Simulation summary

| crystal | space group | case | theory | calculated bandgap energy [eV] | lab value |
|---|---|---|---|---|---|
| KMgBr3 | Cmcm | - | HSE | 4.88 | - |
| LuZnGaO4 | R3m, No. 160 | - | HSE | 4.07 | - |
| 3C-silicon carbide | - | +1.8% shear strain between [001] and [110] | GW (G0W0@PBE) | 2.12 | unstrained SiC (3C, F-43m): band gap = 2.39 eV |
| ZnBeS2 | R3m, No. 160 | - | HSE | 3.89 | - |
| InSbBr6 | C2, No. 5 | - | HSE | 2.94 | - |
| K2MoCl4 | P4/mmm | - | r2SCAN+rVV10 | 2.10 | - |
| Pb6(Te2O6)(TeO3)2Br4 | C2/m, No. 12 | - | G0W0 with spin-orbit coupling | 3.97 | - |
| CdThSnBr8 | I-4, No. 82 | - | optB86b-vdW | 2.77 | - |
| Cs2InSbI6 | Fm-3m, No. 225 | - | HSE | 0.14 | - |
| Y5Co2C8Cl2 | Pm, No. 6 | - | GGA-PBE | 0.00 | - |
| CuAu-ordered GaAs0.5P0.5 | - | - | GGA-PBE | 1.12 | GaAs0.5P0.5 (alloy, F-43m): band gap = 2.0 eV (300 K) |
| Na7Lu7Cd2O16 | P222, No. 16 | - | DD-RSH-CAM with spin-orbit coupling | 5.79 | - |
| RbKPdO2 | Imm2, No. 44 | - | HSE | 3.21 | - |
| Na2LiBe3As3 | P-6m2, No. 187 | - | HSE | 1.24 | - |
| Nb2MoRu9 | P4/mmm, No. 123 | - | GGA-PBE | 0.00 | - |
| NaAgTe | Pnma, No. 62 | - | DD-RSH-CAM with spin-orbit coupling | 1.35 | - |